{"formula": "potassium azide", "sg": "R-3m", "xc": "DFT-PBEsol", "remark": "without LO-TO splitting", "highest phonon wavenumber at q = 0 (without LO–TO splitting) [cm-1]": 2133, "observed": "KN3 (I4/mcm): highest zone-centre phonon = 2002 cm⁻¹ (infrared)"}
{"formula": "Sc4AuC3", "sg": "P6_3/mmc", "xc": "DFT-r2SCAN", "reflectivity for light of wavelength 450 nm [%]": 51, "reflectivity for light of wavelength 550 nm [%]": 63, "reflectivity for light of wavelength 633 nm [%]": 61, "reflectivity for light of wavelength 650 nm [%]": 60}
{"formula": "C12H8Cl2FeO4S8", "sg": "P-1", "xc": "r2SCAN+rVV10", "electron band mass [m0]": 1.70}
{"formula": "GeTeSe glass (atomic ratio Ge:Te:Se = 24:11:65)", "xc": "DFT-r2SCAN", "remark": "a learned potential made the glass", "DC dielectric constant": 9.725}
{"formula": "TbZnAl", "sg": "P63/mmc", "xc": "DFT-r2SCAN", "formation energy from the elements [eV per atom]": -0.51}
{"formula": "GeAsSe", "sg": "Pnna", "case": "uniaxial strain ε = +2.25% along [010]", "xc": "PET-OMat-S+D3(BJ) (machine-learned potential)", "remark": "without LO-TO splitting", "highest phonon wavenumber at q = 0 (without LO–TO splitting) [cm-1]": 311}
{"formula": "NpIBr6", "sg": "C2/m", "xc": "r2SCAN+rVV10", "first-neighbor distance r(Np–Br) [angstrom]": 2.63, "first-neighbor distance r(I–Br) [angstrom]": 2.70}
{"formula": "Pb2WO5", "sg": "C2/m", "xc": "r2SCAN+rVV10", "crystallographic density Dx [g/cm^3]": 8.26, "formation energy with respect to competing phases [meV atom⁻¹]": 17, "cohesive energy of the solid [eV per atom]": 5.46}
{"formula": "Pr2Zn17", "sg": "R-3m", "xc": "DFT-r2SCAN", "praseodymium 5d density of states at the Fermi energy per eV per praseodymium atom": 0.64, "zinc 3d density of states at the Fermi energy per eV per zinc atom": 0.005}
{"formula": "Sr2YCu2NbO8", "sg": "P4/mmm", "xc": "DFT-HSE06", "calculated Eg (direct) [eV]": 2.79}
{"formula": "copper aluminum ditelluride", "sg": "I-42d", "case": "(001) biaxial strain, ε = -1.6%", "xc": "optB86b-vdW+U", "volume [A^3/atom]": 27.3}
{"formula": "Hf2MoO6", "sg": "P-1", "xc": "r2SCAN+U", "effective density of states at the valence band edge at 300 K [cm⁻³]": 8.9e+19, "separation of the two highest valence bands in the VBM spin channel [eV]": 0.41, "magnitude of the VBM offset between spin channels [eV]": 1.42}